Computed values

Measurements on InTe (P63/mmc) find a band gap of 1.8 eV (film, 2 layers, scanning tunnelling spectroscopy). According to DFT-HSE06, InTe (P63/mmc) has a computed least direct gap of 1.08 eV. According to DFT-PBEsol, beta-strontium cyanamide (R$\bar{3}$m) has a shear modulus (Hill average) of 15.01 GPa, a Young's modulus (Hill average) of 41.69 GPa, an elastic constant C11 of 86.06 GPa, an elastic constant C12 of 36.25 GPa and an elastic constant C13 of 48.87 GPa. According to PBE0@PBE, Ruddlesden-Popper barium orthostannate (pressurized to 4.5 GPa) has a computed band gap of 5.42 eV. At the PBEsol with the coupling to phonons level, rhombohedral Rh$_3$Ca$_2$As (R$\bar{3}$m) shows a Sommerfeld coefficient γ of 10.57 mJ/(mol K²). In experiments on Hg2Na (P6/mmm), the density is 9.96 g/cm³ (modified AlB2 type, X-ray density from lattice parameters). At the DFT-r2SCAN level, hexagonal Hg$_2$Na (P6/mmm) shows a density of 9.67 g/cm³, an energy above competing phases of -35 meV/atom, a cohesive energy of 0.94 eV/atom and a states at Fermi level of 0.32 per eV per atom. According to r2SCAN+rVV10, orthorhombic Zn$_3$Mo$_2$B$_2$ (Cmmm) has a density of 8.29 g/cm³, a cohesive energy of 4.44 eV/atom and a states at Fermi level of 0.611 per eV per atom. At the r2SCAN+D3 level, orthorhombic GdSeI (Pmmn) shows a computed least direct gap of 2.54 eV. According to evGW0, double perovskite AlSr$_2$SbO$_6$ has a computed band gap of 5.50 eV.